Values from experiment

compound & method & volume of the unit cell \\
\hline
Y3Al3Fe2O12 (garnet, Ia-3d, 160 atoms per cell, powder, X-ray diffraction) & experiment & 1794 Å³, or 11.21 Å³ per atom \\
URe2 (C14, P63/mmc, 12 atoms per cell, 486 K, X-ray diffraction) & experiment & 218.8 Å³, or 18.24 Å³ per atom \\
NaSbO3 (E2_2 (ilmenite type), R-3, hexagonal axes, 30 atoms per cell) & experiment & 393.2 Å³, or 13.11 Å³ per atom \\
LiFePO4 (Pnma, 28 atoms per cell, 293 K, diffraction) & experiment & 291.3 Å³, or 10.40 Å³ per atom \\
RbAg2SbS4 (P3221, Z = 3, crystal structure determination) & experiment & 635.7 Å³, or 26.49 Å³ per atom \\
Cs3Hf2P5S18 (Cc, 112 atoms per cell, 180 K, diffraction) & experiment & 3135 Å³, or 27.99 Å³ per atom \\
HoGa3 (Pm-3m, Z = 1, diffraction) & experiment & 75.96 Å³, or 18.99 Å³ per atom \\
Cs3B12H12I (R-3m, hexagonal axes, Z = 3, diffraction) & experiment & 1182 Å³, or 14.07 Å³ per atom \\
LiScMo3O8 (hexagonal layered Mo3O8 type, P3m1, 13 atoms per cell, powder XRD) & experiment & 140.3 Å³, or 10.79 Å³ per atom \\
BaLiB9O15 (R3c, hexagonal axes, Z = 6, diffraction) & experiment & 1800 Å³, or 11.54 Å³ per atom \\
ZnH6C4N3F (R-3c, hexagonal axes, Z = 18, 293 K, diffraction) & experiment & 3019 Å³, or 11.18 Å³ per atom \\
MnPt5As (tetragonal MgPt5As-type, P4/mmm, Z = 1, 300 K, single crystal X-ray diffraction) & experiment & 109.6 Å³, or 15.66 Å³ per atom \\
UBC (Cmcm, Z = 4, 295 K) & experiment & 144.2 Å³, or 12.02 Å³ per atom \\
CoO (face-centred cubic, Fm-3m, Z = 4) & experiment & 76.23 Å³, or 9.53 Å³ per atom \\
PuO2 (Fm-3m, 12 atoms per cell, stoichiometric, O/M 2.00, before reaction, X-ray diffraction) & experiment & 156.9 Å³, or 13.08 Å³ per atom \\
Ta4Ni2O (eta (filled Ti2Ni type), Fd-3m, Z = 16) & experiment & 1549 Å³, or 13.83 Å³ per atom \\
AuMnSn (F-43m, Z = 4) & experiment & 255 Å³, or 21.25 Å³ per atom \\
Cr2O3 (corundum, R-3c, hexagonal axes, 30 atoms per cell) & experiment & 289.5 Å³, or 9.65 Å³ per atom \\
Cu3B7IO13 (F-43c, 192 atoms per cell, diffraction) & experiment & 1737 Å³, or 9.05 Å³ per atom \\
Cs2MnCl4 (α, tetragonal, I4/mmm, Z = 2) & experiment & 446.8 Å³, or 31.91 Å³ per atom \\
C7H4BrNO (P-1, Z = 2, 153 K, diffraction) & experiment & 312.9 Å³, or 11.17 Å³ per atom \\
Li2MgTl (Fm-3m, Z = 4, diffraction) & experiment & 314.8 Å³, or 19.68 Å³ per atom \\
Yb2O3 (I213, 80 atoms per cell, diffraction) & experiment & 1122 Å³, or 14.02 Å³ per atom \\
Al2P3H3O9 (P63/m, Z = 2, 293 K, diffraction) & experiment & 378.9 Å³, or 11.14 Å³ per atom \\